Computed values

## B2 NiHf (Pm3̄m, cubic)
r2SCAN results
E_form: -0.39 eV/atom
experimental value: NiHf (Cmcm): formation enthalpy = -96.6 kJ/mol (298 K, direct synthesis calorimetry)

## Fe₃Rh₂ (P4/mmm, tetragonal)
r2SCAN results
CIELAB lightness L*: 80
CIELAB a* (+ red, − green): 0.00
CIE 1976 b* coordinate: -2
CIELAB chroma: 2

## monolayer HfSe2 on Al(100)
r2SCAN+rVV10 results
unrelaxed separation energy per unit area: 0.376 J m-2
interlayer distance: 3.07 Å
contact work function: 4.45 eV
shift of the vacuum level caused by the 2D overlayer: 0.528 eV

## Fr₂WOCl₅ (I4mm, tetragonal), +2% equibiaxial strain in (001)
SG4 results
strain energy per atom: 0.899 meV per atom
mean in-plane stress (negative in compression): 0.229 GPa

## ordered Ge₀.₁₂₅Si₀.₈₇₅ (Cm, monoclinic)
r2SCAN results
lowest zone-center optical phonon frequency (negative if imaginary): 102.6 cm⁻¹

## La2ThTaO6Cl3 (Pm)
r2SCAN results
shortest Ta–O distance: 1.98 Å
shortest Th–O distance: 2.29 Å
shortest La–O distance: 2.41 Å
shortest La–Cl distance: 2.96 Å
shortest Th–Cl distance: 3.04 Å

## BaLaThCu₃Sb₄ (P1, triclinic)
r2SCAN+rVV10 results
cell volume per atom: 24.4 A^3/atom

## ThCuAsSe (P21/c)
HSEsol results
cell volume per atom: 21.1 A^3/atom